DFT results

HSE06 predicts that tetragonal Bi₅Nb₄Rh₅ in I4̄, #82 has a theoretical band gap of 1.22 eV.
PBEsol gives monoclinic BaCu₂Se₂SiTe₂ in C2, #5 a lowest optical phonon at the zone centre (negative if imaginary) of 37.10 cm⁻¹.
r2SCAN with HSE06 band edges gives a vacant Cu site (Va_Cu) in orthorhombic Cu₂MoO₄ in Fddd, #70 (remark: further charges may be stable) a transition level above valence band (0/-1) of 0.60 eV and a transition level below conduction band (0/-1) of 1.94 eV.
r2SCAN+U+rVV10 gives rhombohedral Cl₆Na₂PbV in R3, #146 a band centre from the valence band top (filled shells, Cl 3p) of -3.40 eV.
r2SCAN predicts that SrAsO3 in P1 has a highest polar longitudinal frequency of 899 cm-1.
HSE06 predicts that triclinic Li₅Rb₂₇Si₃₂ in P1, #1 has a volume of 33.7 Å³ per atom.
PBEsol predicts that tetragonal Ca₂CoO₆Os in I4/m, #87 has a magnetic moment of 0.40 μB per atom. When Ca2CoO6Os (P21/c) is measured, the saturation moment per atom is 0.177 μB (powder, 5 K, SQUID hysteresis loop to 5 T).
r2SCAN gives Ta8Al7 in P42/mnm a states at Fermi level with spin-orbit coupling of 0.57 per eV per atom and a cohesive energy with spin-orbit coupling of 5.93 eV/atom.